Q: What does PET-OMAD-S (machine-learned potential) give for LiAgAuTaTe4 (space group P222) (remark: without LO-TO splitting)?
A: The ω$_{max}$(Γ) is 359 cm^-1.

Task: estimate the r²SCAN result for La$_2$NiPN (space group P2$_1$/m, No. 11).
Answer: ω$_p$ 1.11 eV, √⟨v_F²⟩ 1.92 ×10⁵ m/s, ρ$_{0λ}$ product 80.3 ×10⁻¹⁶ Ω m², plasma frequency along the direction where it is lowest 0.88 eV, largest principal value of ω$_p$ 1.40 eV and product of resistivity and electron mean free path along the most favourable axis 57.1 ×10⁻¹⁶ Ω m²

Q: What does r2SCAN+rVV10 give for P6/mmm BaAg5(11-21) on Cmcm YGe(001)?
A: The separation work is 1.47 J/m², the shortest film–substrate distance is 2.64 Å and the contact potential difference (CPD) is 0.0718 eV.

Task: estimate the r²SCAN result for Ba$_3$YAl$_8$ (space group R3m, No. 160).
Answer: Ba 5d partial density of states at the Fermi level per eV per Ba atom 0.42, Y 4d partial density of states at the Fermi level per eV per Y atom 0.65 and Al 3p partial density of states at the Fermi level per eV per Al atom 0.28

Task: estimate the r²SCAN result for La$_2$Co$_2$Ge$_2$N (space group C2/m, No. 12).
Answer: spontaneous magnetization 0.22 T and spin polarisation P(E$_F$) 19 %

Task: estimate the r2SCAN+U result for MgNb$_4$VO$_{12}$ (space group P1, No. 1).
Answer: hole mass m$_h$ at 11 degrees from [1$\bar{1}$0] 11 mₑ and effective mass of holes at 9° to the ab-plane normal 39 mₑ

Task: estimate the r²SCAN result for Ba$_4$VN$_4$ (space group P$\bar{1}$, No. 2).
Answer: ratio of bulk to shear moduli (K/G) 2.08, longitudinal wave speed c$_L$ 3.41 km/s, transverse elastic wave velocity v$_t$ 1.85 km/s, mean sound speed 2.06 km/s, Debye temperature 216 K and minimum lattice thermal conductivity κ$_{min}$ 0.49 W/m-K

Task: estimate the r2SCAN+rVV10 result for Mn$_3$Si$_2$Te$_6$ (space group P$\bar{3}$1c, No. 163).
Answer: net spin magnetisation including spin-orbit coupling 5.00 μB per formula unit

Measurements on TiS2 (P-3m1) find a volume of 18.96 Å³/atom (diffraction).
Q: What does OFR2 give for 1T-TiS$_2$?
A: The volume is 19.3 Å³ per atom.

Task: estimate the r2SCAN+U result for Mn$_3$Cr$_2$V(PO$_4$)$_6$ (space group P1, No. 1).
Answer: [11$\bar{1}$]-direction electron mass 0.91 mₑ, electron effective mass m$_e$* at 10° to [1$\bar{1}$1] 3.3 mₑ and electron effective mass m$_e$* at 9° to [1$\bar{1}$$\bar{1}$] 4.4 mₑ

Q: What does HSE06 give for AgScS2 (space group C2/m)?
A: The calculated direct gap E$_g$^dir is 2.41 eV and the calculated E$_g$ (with SOC) is 2.01 eV.

Task: estimate the r²SCAN result for LiScPt (space group P2$_1$/m, No. 11).
Answer: calculated band gap 0.00 eV